Simulation summary

formula & symmetry & case & method & volume [Å³ per atom] & lab value \\
\hline
NbLaSrBaO₆ & Cm & - & SevenNet-0 (machine-learned potential) & 16.1 & - \\
HfMoSi2C4 & P3m1 & +1% biaxial strain in the (0001) plane & r2SCAN+SOC & 12.5 & - \\
Sn₄Ge₄SeSTe₆ & P-1 & under biaxial strain of +1.2% in the (001) plane & DFT (PBEsol) & 27.3 & - \\
C₃H₂₀N₄S₁₀ & Fmm2 & - & MACE-MPA-0+D3(BJ) (machine-learned potential) & 13.5 & - \\
AlAg3 & Pm-3m & - & r2SCAN+rVV10 & 16.4 & - \\
ZnC₃H₉P₂O₆N·H₂O & P-1 & - & HSE06+D3 & 9.0 & volume = 9.20 Å³/atom (110 K, diffraction) \\
Bi4Ru6O19 & P1 & - & DFT (r2SCAN) & 12.5 & - \\
Ga₄PdO₈ & C2/m & - & DFT (r2SCAN) & 11.2 & - \\
Sr2IrO4 & Pbam & - & DFT (r2SCAN) & 14.1 & Sr2IrO4 (I41/acd): volume = 13.89 Å³/atom (diffraction) \\
Pd3Cu2 & R-3m & - & TM & 13.5 & - \\
PuBr₂F₄ & P-1 & - & r2SCAN+rVV10 & 20.8 & - \\
Be₆Os₇U₄ & Im-3m & - & DFT (r2SCAN) & 14.6 & - \\
K4Ac3PaSe8 & R-3m & - & r2SCAN+rVV10 & 32.9 & - \\
Sc₄Tb & Fmmm & - & PET-OMat-S (machine-learned potential) & 26.0 & - \\
La4IrGe2 & C2/m & - & DFT (r2SCAN) & 28.2 & - \\
Pd₃Mn₂Li & I4₁/amd & - & DFT (r2SCAN) & 14.6 & - \\
Zn5CdB2P2O14 & P1 & - & DFT (r2SCAN) & 11.3 & - \\
Co₂NiCaO₆ & P-31m & - & r2SCAN+rVV10 & 11.1 & - \\
Al₂Pd₅U & I4/mmm & - & DFT (r2SCAN) & 16.1 & - \\
AgAuPd₆ & P4/mmm & - & DFT (PBEsol) & 15.1 & - \\
VSCl & C2/m & - & r2SCAN+rVV10 & 20.0 & - \\
Si₄C₃Ge & P-43m & at a pressure of 3 GPa & DFT (PBEsol) & 12.4 & - \\
phosphorus & R-3m & at a pressure of 4 GPa & r2SCAN+D3(BJ) & 20.3 & P (Cmce) at ambient pressure: volume = 19.03 Å³/atom (293 K, diffraction) \\
HfTi5Cr6Ge6 & Amm2 & - & DFT (r2SCAN) & 15.3 & - \\